Calculated properties

C4H10I3NOPb (P212121, orthorhombic) was studied in r2SCAN+rVV10, where its average electron effective mass equals 1.10 mₑ.
pyrochlore bismuth ruthenate was studied in DFT (r2SCAN), where its ρ_calc equals 8.82 g/cm³, its ΔE vs. competing phases equals 8 meV per atom, its cohesion energy equals 4.59 eV/atom and its DOS at the Fermi level equals 0.24 per eV per atom.
Hf3MnCo8 (R3m) was studied in DFT (r2SCAN), where its formation energy equals -0.3 eV/atom.
wurtzite GaN (P63mc) was studied in DFT (r2SCAN), where its volume per atom equals 11 Å³ per atom. Experiment gives it a volume of 11.52 Å³/atom (diffraction).
Within TPSS, cubic calcium metasilicate perovskite (Pm-3m, cubic) is found to have a calculated VBM–CBM gap of 4.5 eV.
NaFe2Mo3O12 (P-1, triclinic) was studied in r2SCAN+U, where its average electron effective mass equals 9.80 mₑ.
Within hybrid DFT (HSE06), KAuThSe3 (Cmcm, orthorhombic) is found to have a calculated smallest direct band-gap energy E_g,dir of 2.42 eV, a calculated E_gap with SO coupling of 2.34 eV and a calculated smallest direct gap including spin–orbit coupling (SOC) of 2.34 eV.
Mg2CuInS4 (I-42m, tetragonal) was studied in MACE-MPA-0 (machine-learned potential), where its K_0 equals 59 GPa.
Within HISS, Mo4SnPN2 (P-6m2, hexagonal) is found to have a volume per atom of 14 Å³ per atom.
Within r2SCAN+rVV10, US2Br2 (C2/m, monoclinic) is found to have an energy above the convex hull of 0.0 meV per atom, a cohesion energy of 4.41 eV/atom, a ρ_calc of 5.18 g/cm³ and a heat of formation with spin-orbit effects included of -1.378 eV/atom.
C8H12NO5PS2 (P21/m, monoclinic) was studied in r2SCAN+rVV10 shifted to the HSE06 gap, where its refractive index in the long-wavelength limit equals 1.70, its ε_inf equals 2.89, its real part of the complex refractive index at 589 nm equals 1.73, its Δn(λ → ∞) equals 0.239, its birefringence at 589 nm equals 0.268 and its Abbe's number equals 33.
Within DFT (r2SCAN), Ba3YIrO6 (R-3c) is found to have an ε(0) of 15.
V4W4Mo5 (C2/m, monoclinic) was studied in DFT (r2SCAN), where its density of electronic states at ε_F equals 0.48 per eV per atom.
Zr3Ni4Bi4 (I-42m) was studied in DFT (r2SCAN), where its peak center of the strongest Raman line equals 222 cm⁻¹, its percent area of the most intense Raman band equals 25, its absolute Raman scattering efficiency of the strongest line equals 2700 ×10⁻⁹ per cm per sr, its Raman scattering efficiency dS/dΩ summed over all modes equals 11000 ×10⁻⁹ per cm per sr and its mean optical dielectric constant equals 20.35.
Sc2InS (P63/mmc) was studied in r2SCAN+rVV10, where its ρ_calc equals 4.74 g/cm³, its ΔE vs. competing phases equals 19 meV per atom, its cohesion energy equals 4.89 eV/atom and its DOS at the Fermi level equals 0.50 per eV per atom.
Sr2MgAsP (Cmc21) was studied in r2SCAN+rVV10, where its V_zz at the Mg nucleus equals 0.77 ×10²¹ V/m², its EFG asymmetry parameter η at the Mg site equals 0.88, its absolute value of eQV_zz/h at the magnesium nucleus equals 3.68 MHz, its highest ν_NQR(Mg) equals 0.993 MHz, its V_zz at the As nucleus equals -4.80 ×10²¹ V/m² and its EFG asymmetry parameter η at the As site equals 0.29.